crystal & symmetry & system & functional & remark & result & experiment \\
\hline
Ni₆SnTe₂ & I4mm & - & hybrid DFT (HSE06) & - & computed energy gap 0.00 eV & - \\
LaIr2B2N & I4/mmm & - & DFT (r2SCAN) & - & ρλ along the worst axis 26.5 ×10⁻¹⁶ Ω m² & - \\
molybdenum disulfide & P6₃/mmc & rhenium incorporated on the molybdenum sublattice & r2SCAN+rVV10 with HSE06 band edges & further charges may be stable; The perfect crystal gains by a distortion that a defect or a carrier set off in another calculation, so it is probably unstable at 0 K, and these numbers are for the undistorted form & unpaired-spin count for q = +1 0.00; unpaired-spin count for q = 0 1 & - \\
ZnBeTe₂ & Pmn2₁ & - & r2SCAN+rVV10 shifted to the HSE06 gap & - & computed absorption onset relative to the band gap 0.60 eV; photon energy at which the direct absorption coefficient reaches 10 μm⁻¹ 3.79 eV; absorption coefficient at 589 nm from direct transitions 0.00 per μm; limiting efficiency of a 0.5-micrometre-thick solar cell based on the direct absorption spectrum 2.6 % & - \\
GaSCl & R3m & - & HSE06+BSE & - & binding energy of the first direct exciton 0.382 eV; EX (lowest bright state) 3.548 eV; n_BSE(589 nm) 2.221 & - \\
ZrHf₂B₆ & P6/mmm & - & r2SCAN+rVV10 & - & density of states within about 0.2 eV of the Fermi energy 0.080 states/eV per atom & - \\
L10 VRh & - & (112) slab & DFT (r2SCAN) & perhaps lowered by a distortion & γ_surf 2.49 J/m² & - \\
cadmium diphosphide & Cmc2₁ & temperature: 300 & Boltzmann equation in r2SCAN+rVV10 & - & average lattice thermal conductivity at 300 K (r2SCAN+rVV10) 4.7 W m⁻¹ K⁻¹; minimum over directions of the lattice thermal conductivity κl at 300 K from r2SCAN Boltzmann transport 4.67 W m⁻¹ K⁻¹; ratio of maximum to minimum directional lattice thermal conductivity at 300 K from the Boltzmann transport equation with the r2SCAN functional 1.03; average phonon linewidth-to-frequency ratio at 300 K from the Boltzmann transport equation with r2SCAN 1.40 %; fraction of the phonon thermal conductivity carried by interband tunneling at 300 K (r2SCAN BTE) 1.00 % & CdP2 (P43212): thermal conductivity = 15 W/(m K) (single crystal, 300 K) \\
C₁₄H₁₃BrN₂OS & P1̄ & - & r2SCAN+rVV10 shifted to the HSE06 gap & - & refractive index n for 589 nm light polarised at 39° to the c axis 1.76; 589 nm refractive index along an indicatrix axis inclined at 49° to b 1.83; real part of the refractive index at 589 nm with the electric field 20° off the a axis 2.11 & - \\
potassium amide & P2₁/m & (001) slab, outermost layer 2 H, subsurface N, from the bulk band edges & hybrid DFT (HSE06) & - & VBM depth below vacuum 4.62 eV & - \\
alpha′-gallium(III) sulfide & Cc & silicon incorporated on the gallium sublattice, Wyck. 4a, frac. coords. 0.16 0.4 0.49, most defect-favoring growth limit & r2SCAN with HSE06 band edges & further charges may be stable & formation energy at the VBM for charge state +1 -0.75 eV; formation energy at the VBM for charge state -1 3.92 eV & - \\
Cs₂Tl₃NpO₆ & C2/m & - & DFT (r2SCAN) & - & electron effective mass for density of states calculations 36 m0; 300 K effective density of conduction-band states NC 5.5e+21 cm⁻³; energy separation to the next conduction band 0.67 eV; mh 1.4 m0; DOS effective mass m*_DOS (holes) 1.6 m0; NV (300 K) 5.3e+19 cm⁻³ & - \\
Ba3AlSn2O9 & P-3m1 & - & DFT (r2SCAN) & - & magnetic transition temperature from mean-field theory (MFT) 119 K; TCW 119 K; magnon energy bandwidth 553 meV & - \\
LiBeSb & P63mc & - & r2SCAN + spin-orbit coupling & The undoped crystal's own electrons and holes change the coefficient by 10 μV/K or more up to 10¹⁸ per cm³ at 900 K, and the second set's often at heavier doping and lower temperature too. Those values hang on the gap, and on giving electrons and holes the same relaxation time. r2SCAN usually makes a gap too narrow. HSE06 gives these bands a gap of 1.12 eV & S (undoped, τ ∝ 1/DOS, 600 K) 637 μV/K; S (undoped, τ ∝ 1/DOS, 900 K) 428 μV/K & - \\
Ag2Mo2O7 & P-1 & interstitial H & hybrid DFT (HSE06) & further charges may be stable & (1+/0) CTL above the VBM 2.28 eV; (1+/0) CTL below the CBM 0.80 eV & - \\
MgInVO₄ & C2/m & - & r2SCAN+U shifted to the HSE06 gap & - & refractive index in the long-wavelength limit 1.92; high-frequency dielectric constant ε∞ 3.67; real refractive index (589 nm) 1.97; zero-frequency electronic birefringence Δn(0) 0.091; 589 nm birefringence 0.136; νd 20 & - \\